DFT results

We ran PET-OMAD-S (machine-learned potential) on La3PbTe4 (space group Pm-3m) and found that its shear sound speed (polycrystalline) is 1.399 km s⁻¹ and its Debye characteristic temperature from elastic data is 147.2 K. We ran r2SCAN on titanium nitride and found that its intrinsic resistivity at 300 K is 16.9 μΩ cm. Experiment gives it a resistivity of 21.7 μΩ cm (fcc, 293 K). We ran PBEsol on lanthanum aluminate (space group Imma) (strained +1.12% in shear between [100] and [010]) and found that its ε(0) is 26.2. As measured, unstrained LaAlO3 (phase not stated) has a static permittivity of 25 (at microwave frequencies). We ran r²SCAN+U on brownmillerite-type Sr₂MnGaO₅ and found that its calculated smallest valence-to-conduction band separation at the same k-point is 1.63 eV. When Au1 Cs1 Sn2 (space group Cmcm) is calculated with r2SCAN, the density is 7.06 g/cm3, the energy above the convex hull of competing phases is -8 meV/atom, the atomization energy per atom is 3.00 eV atom⁻¹ and the density of states at the Fermi energy is 0.19 per eV per atom. When Cd2 Te3 Zn1 (space group R3m) is calculated with rev-vdW-DF2, the density is 5.63 g/cm3 and the energy above the convex hull of competing phases is 18 meV/atom. When GaAl2CrO6 (space group Cmc21) is calculated with r²SCAN+U, the density is 4.70 g/cm3 and the energy above the convex hull of competing phases is 55 meV/atom. When chromium(III) sulfide (space group R3̄c) is calculated with r2SCAN, the ΔEf is -1.04 eV atom⁻¹. Experimentally, Cr2S3 (phase not stated) has a formation enthalpy of -110 kcal/mol (298 K). When In2 Pb1 S4 (space group Fd3̄m) is calculated with r²SCAN+rVV10, averaged at 300 K, the avg. mh* is 0.76 m_e. We ran PBEsol on 2H-SiC (space group P63mc) (+2% biaxial strain in the (0001) plane) and found that its mean atomic volume is 10.7 Å^3/atom. Experimentally, unstrained SiC (P63mc) has a volume of 10.34 Å³/atom (diffraction). When Al1 Fe1 Nb1 O6 (space group P1) is calculated with r²SCAN+U, the mean atomic volume is 11.0 Å^3/atom. We ran HSE (32% exact exchange) with Kumagai-Oba charge correction on Sn in Al25Ga22In1N48 and found that its depth of the (+/−) level is 0.229 eV, its effective correlation energy U_eff is -0.301 eV and its photoionization energy is 1.75 eV. When Si1 Te1 Th1 (space group I4/mmm) is calculated with r2SCAN, the mean atomic volume is 26.9 Å^3/atom. We ran LDA on Al (space group Fm-3m) and found that its mean atomic volume is 15.8 Å^3/atom. In the lab, it shows a volume of 16.60 Å³/atom (diffraction). We ran r²SCAN+rVV10 on Cd3 Hg5 Se4 (space group P3m1) and found that its solar absorptivity of a planar surface is 57 %, its plasmonic FOM (−Re ε/Im ε) at 633 nm is 0.00 and its optical reflectance for 633 nm light is 43 %. We ran r²SCAN+rVV10 on Ag1 Cl6 Fe1 Rb2 (space group R3̄m) and found that its ΔEf is -1.57 eV atom⁻¹. We ran r2SCAN on B16 Li5 Nd1 O28 (space group P1) and found that its mean atomic volume is 9.7 Å^3/atom. We ran PBE+U on Ca3RhFeO6 (space group R-3c) and found that its total magnetic moment per atom is 0.00 Bohr magnetons per atom. When Al2 Ir1 Mn1 (space group P4/mmm) is calculated with r2SCAN, the density is 9.21 g/cm3, the energy above the convex hull of competing phases is 91 meV/atom, the atomization energy per atom is 5.04 eV atom⁻¹ and the density of states at the Fermi energy is 0.34 per eV per atom. We ran r2SCAN on Pd4 Y3 (space group R3̄) and found that its mean atomic volume is 20.6 Å^3/atom. When Al1 B1 P2 (space group P3m1) is calculated with PET-OMAD-S (machine-learned potential), the mean atomic volume is 15.7 Å^3/atom. When CaF2 (space group Fm-3m) (+4.5% biaxial strain in the (001) plane) is calculated with PBEsol, the energy relative to the unstrained structure is 27.31 meV/atom and the ⟨σ∥⟩ (tension positive) is 7.326 GPa. We ran r2SCAN on potassium periodate (space group I4₁/a) and found that its density is 3.71 g/cm3, its energy above the convex hull of competing phases is 78 meV/atom and its atomization energy per atom is 3.00 eV atom⁻¹. In the lab, KIO4 (I41/a) shows a density of 3.62 g/cm³. We ran PBEsol+D3(BJ) on Al2 As2 In1 P1 (space group P3m1) and found that its mh* (harmonic average over directions) is 0.193 m_e.